DFT results

crystal & space group & case & theory & remark & result & experiment \\
\hline
UHf₃C₄ & #65 & (021) facet & RPBE & on (021), next to C, Hf and U & RPBE energy of N₂ fragments coadsorbed on neighboring sites -0.89 eV & - \\
Nb₂Rh₄Zn₃ & #12 & - & r2SCAN & - & plasma frequency 3.70 eV; v_F,rms 4.47 ×10⁵ m/s; λ × ρ_0 17.1 ×10⁻¹⁶ Ω m²; smallest principal plasma frequency 2.62 eV; largest principal plasma frequency 4.79 eV; resistivity scaling figure of merit ρλ for the best axis 10.4 ×10⁻¹⁶ Ω m² & - \\
MgMoTeO₆ & #18 & interstitial H (Hᵢ), optimal growth conditions for forming the defect & r2SCAN+rVV10 with HSE06 band edges & - & defect formation energy with E_F halfway between the VBM and CBM 0.34 eV & - \\
ordered Sc₀.₁₂₅Ga₀.₈₇₅N & #8 & (021) facet, top layer Ga₄N₄, then ScGa₃N₄, from the bulk band edges & r2SCAN & - & E_vac − E_VBM 6.25 eV & - \\
CaPdSn₂ & #62 & - & PET-OMAD-S (machine-learned potential) & - & lowest Γ-point phonon frequency excluding acoustic modes (imaginary reported as negative) 46.40 cm^-1 & - \\
ordered RhSn₀.₂₅Si₀.₇₅ & #6 & - & r2SCAN & - & intensity reflection coefficient at 450 nm 48 %; intensity reflection coefficient at 550 nm 48 %; intensity reflection coefficient at 633 nm 47 %; intensity reflection coefficient at 650 nm 46 % & - \\
Fe₂ScF₉ & #164 & (101̄0) facet, top layer a half layer of F, then FeF, 2 F and ScF & r2SCAN+U & - & filled surface-state position with respect to the VB maximum 0.53 eV; tensile surface stress τ averaged over in-plane directions 0.1 N/m & - \\
RbCdAsBr₃Cl₃ & #1 & - & PBEsol & - & calculated energy gap 3.21 eV & - \\
CsK₄Ba & #164 & - & r2SCAN & - & magnetic moment per atom 0.00 μB per atom & - \\
ordered BeZn₀.₅Cd₀.₅Se₂ & #7 & - & HSE06 & - & cell volume per atom 21.0 Å^3/atom & - \\
Ca₃Pd₄Sb₂ & #12 & - & r2SCAN & - & hyperbolic spectral bandwidth Δ(ħω) 0.20 eV; interband ε_2 averaged over 800–2500 nm 25 & - \\
YMg2Au2 & P21/m & - & r2SCAN & - & plasma frequency 4.12 eV; v_F,rms 5.66 ×10⁵ m/s; λ × ρ_0 18.2 ×10⁻¹⁶ Ω m²; smallest principal plasma frequency 3.62 eV; largest principal plasma frequency 4.51 eV; resistivity scaling figure of merit ρλ for the best axis 15.7 ×10⁻¹⁶ Ω m² & - \\
NiRhO₄ & #65 & - & r2SCAN+U & - & real permittivity ε′ at 633 nm -4.9; ε_2 at 633 nm 12 & - \\
Zr₃Ni₄Bi₄ & #121 & - & r2SCAN & without LO-TO splitting & top zone-centre optical mode 222 cm^-1 & - \\
SnTe & #194 & - & r2SCAN+rVV10 & - & volume-normalized absorption cross section of a small nanosphere in water (400–700 nm) 8.0 μm²/μm³; volume-normalized absorption cross section of a small nanosphere in water (700–1350 nm) 1.5 μm²/μm³ & - \\
TiTa₂Al₂ & #127 & - & r2SCAN & - & interband imaginary permittivity ε″ at 3 eV 14; interband imaginary permittivity ε″ at 5 eV 9.1 & - \\
C₄H₅LiO₆ & #4 & - & r2SCAN + SOC & - & valence-band spin splitting 0.00 meV; energy separation of the spin-split conduction bands 0.00 meV & - \\
Zr₃Rh₂NiGa₃ & #189 & (101̄0) facet, d_slab = 18.5 Å & BEEF-vdW & - & workfunction 4.01 eV & - \\
CsNH₂SO₃ & #14 & - & r2SCAN & - & elastic constant C44 6.5 GPa; elastic constant C55 8.2 GPa; elastic constant C66 10.6 GPa; elastic constant C15 1.1 GPa; elastic constant C25 -1.1 GPa; elastic constant C35 0.2 GPa & - \\
V₆FePd & #200 & - & r2SCAN & - & principal EFG component V_zz at the V site 2.73 ×10²¹ V/m²; η_Q(V) 0.43; magnitude of C_Q(V) 3.43 MHz; highest NQR transition frequency for V 0.720 MHz; principal EFG component V_zz at the Fe site 0.00 ×10²¹ V/m²; principal EFG component V_zz at the Pd site 0.00 ×10²¹ V/m² & - \\
Co5Zn2SiB2 & P4/mbm & - & r2SCAN & - & volume-normalized absorption cross section of a small nanosphere in water (400–700 nm) 19 μm²/μm³; volume-normalized absorption cross section of a small nanosphere in water (700–1350 nm) 5.1 μm²/μm³ & - \\
YAuSi & #189 & (101̄0) facet, d_slab = 12.0 Å & PET-OMat-S (machine-learned potential) & - & E_surf 1.33 J m⁻² & - \\
Sc5Co2 & C2/c & - & r2SCAN & - & interband ε_2 averaged over 800–2500 nm 33 & - \\
K₂LiInAs₂ & #64 & - & r2SCAN+rVV10 & - & shear elastic modulus 18.2 GPa; E-modulus 45.3 GPa; negative ratio of transverse to axial strain 0.24; ρ 3.68 g/cm3; bulk modulus B 29.1 GPa; universal elastic anisotropy index 0.47 & - \\
Ba₂SnO₄ & #55 & - & PBEsol & - & electron band mass 0.38 mₑ & - \\
ThGa₂ & #141 & holes & HSE06 + SOC & - & peak thermoelectric power factor per relaxation time at room temperature for a thermopower magnitude of 100 μV/K or more 40 ×10¹⁰ W/(m K² s); peak thermoelectric power factor per relaxation time at 900 K for a thermopower magnitude of 100 μV/K or more 100 ×10¹⁰ W/(m K² s) & - \\
AgHg2InTe4 & Pmn21 & - & r2SCAN+rVV10 & - & shear elastic modulus 13 GPa; E-modulus 35 GPa & - \\
LaPd₂GeSi & #107 & - & r2SCAN & - & intensity reflection coefficient at 450 nm 37 %; intensity reflection coefficient at 550 nm 42 %; intensity reflection coefficient at 633 nm 48 %; intensity reflection coefficient at 650 nm 51 % & - \\
CuInF₅ & #15 & - & r2SCAN & - & m_e* (18° from a*) 7.2 mₑ; conduction-band effective mass along b 12 mₑ; conduction-band effective mass at 18° from the c axis 28 mₑ & - \\
Ga2SiTe & I-42d & - & r2SCAN+rVV10 & - & rms vibrational amplitude of gallium along a single axis at T = 0 K 0.046 Å; rms vibrational amplitude of silicon along a single axis at T = 0 K 0.051 Å; rms vibrational amplitude of tellurium along a single axis at T = 0 K 0.038 Å & - \\
simple cubic Si & - & +1.5% (001) biaxial strain & r2SCAN & doubtful: the k-mesh, or the interpolation on it, may be too coarse & cell volume per atom 16.5 Å^3/atom & unstrained Si (Fd-3m): volume 20.02 Å³/atom (298 K, diffraction) \\
La₂Pd₂Si₃ & #63 & - & r2SCAN & - & formation energy from the elements -0.89 eV per atom & - \\